TiTaC2 [P4/mmm] / r²SCAN / electronic density of states near the Fermi level (within about 0.2 eV): 0.283 states/eV per atom / mean carrier speed at the Fermi energy: 7.346 10⁵ m/s
NiAl3 (11-20) [R-3m], slab thickness = 7.2 Å / r²SCAN+rVV10 / electronic density of states near the Fermi level (within about 0.2 eV): 0.451 states/eV per atom
Hf2AlNbN4 [I-4m2] / r²SCAN+rVV10+SOC / electronic density of states near the Fermi level (within about 0.2 eV): 0.219 states/eV per atom
tetragonal YC2, shear strain of +1.5% between the [001] and [100] directions / LDA / electronic density of states near the Fermi level (within about 0.2 eV): 0.245 states/eV per atom / mean carrier speed at the Fermi energy: 9.761 10⁵ m/s / strain energy per atom: -0.013 meV/atom / shear stress σs: 0.000 GPa
TaNbN [P3m1], +1% uniaxial strain along [0001] / r²SCAN / electronic density of states near the Fermi level (within about 0.2 eV): 0.412 states/eV per atom / mean carrier speed at the Fermi energy: 6.153 10⁵ m/s / strain energy per atom: 1.099 meV/atom / uniaxial stress (+ tensile, − compressive): 2.485 GPa
Fe3NiB2 (110) [Fmm2], slab thickness = 3.6 Å / PBEsol / electronic density of states near the Fermi level (within about 0.2 eV): 0.716 states/eV per atom / spin polarization P close to the Fermi level: -35.56 % / highest spin moment of any atom: 2.456 μB
InGaScAs3 [I4mm] / rev-vdW-DF2 / electronic density of states near the Fermi level (within about 0.2 eV): 0.405 states/eV per atom
HfNbN2 [P-6m2] / PBE / electronic density of states near the Fermi level (within about 0.2 eV): 0.338 states/eV per atom / mean carrier speed at the Fermi energy: 4.668 10⁵ m/s
Zr3WN4 [Pm-3m] / PBE / electronic density of states near the Fermi level (within about 0.2 eV): 0.478 states/eV per atom
Sb2AlP3 [I-4m2] / r²SCAN+D3(BJ) / electronic density of states near the Fermi level (within about 0.2 eV): 0.236 states/eV per atom
LaTi2Ga2Sb [P4mm], at 2 GPa / LDA / electronic density of states near the Fermi level (within about 0.2 eV): 0.863 states/eV per atom
beta′-CuZn, +2% (111) biaxial strain, out-of-plane dimension fixed / r²SCAN / electronic density of states near the Fermi level (within about 0.2 eV): 0.241 states/eV per atom / mean carrier speed at the Fermi energy: 13.79 10⁵ m/s / Drude ħω_p (rms average over x, y and z): 9.785 eV / ab-plane unscreened plasma frequency: 9.772 eV / Drude ħω_p (c-axis component): 9.810 eV / direction-averaged ρλ: 7.226 10⁻¹⁶ Ω m²
Rh [Fm-3m], under 20 GPa pressure / PBEsol / electronic density of states near the Fermi level (within about 0.2 eV): 1.148 states/eV per atom / mean carrier speed at the Fermi energy: 6.694 10⁵ m/s / G_VRH: 213.6 GPa / E_VRH: 543.1 GPa / elastic stiffness coefficient c11: 602.7 GPa / elastic stiffness coefficient c12: 292.3 GPa [experiment: Rh (Fm-3m) at ambient pressure: shear modulus 153 GPa, C11 413 GPa (single crystal), C12 193.5 GPa (single crystal, 300 K); Rh (fcc, Fm-3m) at ambient pressure: Young's modulus 386 GPa]
NiAl2 [P-3m1] / PBEsol / electronic density of states near the Fermi level (within about 0.2 eV): 0.382 states/eV per atom / mean carrier speed at the Fermi energy: 6.331 10⁵ m/s / Drude ħω_p (rms average over x, y and z): 6.277 eV / ab-plane unscreened plasma frequency: 6.221 eV / Drude ħω_p (c-axis component): 6.388 eV / direction-averaged ρλ: 9.765 10⁻¹⁶ Ω m²
gamma-TiAl [P4/mmm], +1% uniaxial deformation along [100] / PBEsol / electronic density of states near the Fermi level (within about 0.2 eV): 0.900 states/eV per atom / mean carrier speed at the Fermi energy: 3.725 10⁵ m/s / strain energy per atom: 0.737 meV/atom / uniaxial stress (+ tensile, − compressive): 1.609 GPa
VWSi4 [Cmmm], fixed TaWSi4 cell / LDA / electronic density of states near the Fermi level (within about 0.2 eV): 0.349 states/eV per atom
SnSb [P4/mmm], +1.5% uniaxial deformation along [110] / r²SCAN / electronic density of states near the Fermi level (within about 0.2 eV): 0.511 states/eV per atom / strain energy per atom: 0.335 meV/atom / uniaxial stress (+ tensile, − compressive): 0.332 GPa
Hf2Ge [I4/mcm], -1.2% biaxial strain in the (001) plane / r²SCAN (remark: doubtful: the k-mesh, or the interpolation on it, may be too coarse) / electronic density of states near the Fermi level (within about 0.2 eV): 0.356 states/eV per atom
δ-TiH2 [Fm-3m], +2% biaxial strain in the (001) plane / PBEsol / electronic density of states near the Fermi level (within about 0.2 eV): 0.432 states/eV per atom / Drude ħω_p (rms average over x, y and z): 3.126 eV / ab-plane unscreened plasma frequency: 3.094 eV / Drude ħω_p (c-axis component): 3.187 eV / direction-averaged ρλ: 14.14 10⁻¹⁶ Ω m² / in-plane ρ0 × λ (⊥ c): 14.37 10⁻¹⁶ Ω m²
SnReS2Se2, sheet / r²SCAN / electronic density of states near the Fermi level (within about 0.2 eV): 0.208 states/eV per atom
MgSnP [P4/nmm] / r²SCAN+D3(BJ) / electronic density of states near the Fermi level (within about 0.2 eV): 0.161 states/eV per atom
fluorite-type NiSi2 / r²SCAN / electronic density of states near the Fermi level (within about 0.2 eV): 0.271 states/eV per atom / mean carrier speed at the Fermi energy: 6.651 10⁵ m/s / Drude ħω_p (rms average over x, y and z): 5.350 eV / direction-averaged ρλ: 13.86 10⁻¹⁶ Ω m² [experiment: plasma energy 4.6 eV (Drude fit to optical constants)]
LaIn3 [Pm-3m] / AM05 / electronic density of states near the Fermi level (within about 0.2 eV): 0.527 states/eV per atom
V [Im-3m] / PBEsol / electronic density of states near the Fermi level (within about 0.2 eV): 1.709 states/eV per atom / mean carrier speed at the Fermi energy: 4.094 10⁵ m/s / G_VRH: 34.24 GPa / E_VRH: 97.11 GPa / elastic stiffness coefficient c11: 293.9 GPa / elastic stiffness coefficient c12: 150.2 GPa [experiment: shear modulus 46.9 GPa (293 K), Young's modulus 130 GPa (bcc), C11 227.9 GPa (single crystal, 293 K, ultrasonic), C12 119 GPa (bcc)]